DFT results

According to HSE06, Bi2OS2 in P4/nmm has a computed band gap of 1.31 eV. In experiments on Bi2OS2 (P4/nmm), the band gap is 0.99 eV (tetragonal layered, CeOBiS2 type, powder, diffuse reflectance).

At the AMSET in r²SCAN with spin-orbit coupling level, NaBiTe2 in R-3m (temperature: 600, carriers: holes, doping: 19) shows a Seebeck coefficient with 10¹⁹ holes per cm³ at 600 K by AMSET of 571 μV/K.

At the DD-r²SCANH level, Ca(BF4)2 in P21 shows a computed band gap of 15.48 eV.

At the Boltzmann equation in r²SCAN level, LiCdSb in F-43m (temperature: 300, grain: 50) shows a mean lattice thermal conductivity at 300 K by the Boltzmann equation in r2SCAN of 4.01 W/(m K) and a lattice thermal conductivity in r2SCAN at 300 K in grains of 50 nm of 1.9 W/(m K). Experimentally, it has a thermal conductivity of 3.2 W/(m K) (polycrystal, 303 K, less the electrons' part, laser flash).

At the r2SCAN level, a 2D sheet of GeBi2Te4 (remark: doubtful) shows an electron affinity of 4.02 eV.

According to PBE, zincite (zinc oxide) has a volume of 12.5 Å³ per atom. Experiment gives ZnO (P63mc) a volume of 11.80 Å³/atom (diffraction).

At the r2SCAN level, AuCu3-type YPt3 (remark: doubtful) shows a density of states within about 0.2 eV of the Fermi level of 0.673 states/eV per atom.

At the PBE level, perovskite holmium scandate shows a density of 6.92 g/cm³ and an energy above competing phases of 36 meV/atom.

At the PBE level, gersdorffite-P213 (nickel arsenic sulfide) shows a formation energy of -0.34 eV per atom.

At the r2SCAN level, SrCuGa in P-6m2 shows a density of 5.16 g/cm³, an energy above competing phases of 60 meV/atom, a cohesive energy of 3.14 eV/atom and a states at Fermi level of 0.60 per eV per atom.

According to HSE06, KMgAs in P4/nmm has a computed band gap of 1.96 eV.

At the time-dependent LDA level, orthorhombic osmium diboride in Pmmn shows a main peak of electron energy loss by TDDFT of 28.4 eV.

At the r²SCAN0 level, Ba3Al2O5Br2 in I4/mmm shows a computed band gap of 5.57 eV.

At the AMSET (r²SCAN's bands fitted to HSE06's, with spin-orbit coupling) level, α-sodium antimony disulfide (temperature: 300, bands: hse06, carriers: holes, doping: 19) shows a Seebeck coefficient with 10¹⁹ holes per cm³ at 300 K by AMSET of 189 μV/K, a peak power factor with holes at 300 K by AMSET of 4.8 μW/(cm K²) and a peak figure of merit with holes at 300 K for an assumed lattice of 0.12.

According to r2SCAN, K2Sn2O3 in Pmmn has a volume of 21.0 Å³ per atom. Experimentally, K2Sn2O3 (R-3m) has a volume of 21.28 Å³/atom (diffraction).

At the WC level, hcp technetium in P6_3/mmc shows a density of states within about 0.2 eV of the Fermi level of 0.970 states/eV per atom and a mean Fermi velocity of 5.197 10⁵ m/s.

At the AM05 level, barium antimonate in P-31m shows a mean electron effective mass of 0.43 electron masses.

At the PBEsol level, rock-salt zirconium nitride ([110], [001] shear strain component = +0.75%) shows an electron-phonon coupling constant λ of 0.694 and an electrons' mean free path at 300 K of 6.090 nm. When unstrained ZrN (Fm-3m) is measured, the electron–phonon coupling constant is 0.627 (by McMillan's formula from the critical temperature).

According to GW (G0W0 from PBE), altaite (lead telluride) ((001) biaxial strain, ε_∥ = +1.5%, ε_⊥ = 0) has a computed band gap of 1.10 eV. When unstrained PbTe (rock salt, Fm-3m) is measured, the band gap is 0.31 eV (300 K).

At the PBE level, Hf2CrRe3 in P63/mmc shows a volume of 16.8 Å³ per atom.

At the HSE06 level, CrTiF5 in C2/c shows a computed least direct gap of 3.36 eV.

At the r2SCAN level, Y2NiRh in Fm-3m shows a volume of 19.6 Å³ per atom.

At the r²SCAN+rVV10 level, KYGeS4 in P2_1 shows a net magnetic moment of 0.00 μB per atom.

At the PBE level, HoPd2Ge in Pnma (remark: 4f moments left out) shows a net magnetic moment of 0.00 μB per atom.

According to PBE0, Ba4Mg3(CO3)6(C2O4) in C2 has a formation energy of -2.17 eV per atom.

According to r2SCAN, MnNi2Pd in P4/mmm has a lead of parallel spins over the best other order of 111 meV per magnetic atom.

According to r2SCAN, Cs2ScGaF6 in Pm has a volume of 20.7 Å³ per atom.

According to r²SCAN+rVV10, TlCrSn2Se6 in C2/m has a mean electron effective mass of 0.45 electron masses.

At the r²SCAN level, WSe2, doped with 10^20.51 cm⁻³ Ta, grown at 1100 °C with anion share 0.7 (remark: an upper limit) shows a log10 of the compensating charge per cm³ of 12.

At the HSE06 level, Cs2ICl in R-3m shows a computed band gap of 5.42 eV.

At the r2SCAN level, KPH2 in Imm2 shows a formation energy of -0.35 eV per atom.

At the PBEsol+DMFT at 600 K with a fixed double counting level, CoNi in P-6m2 (double counting: fixed, kelvin: 600) shows a magnetic ions' share of the states at the poorer edge of the gap by DMFT, taken as 0 if there is no gap or a wide band sets it of 0.0 %.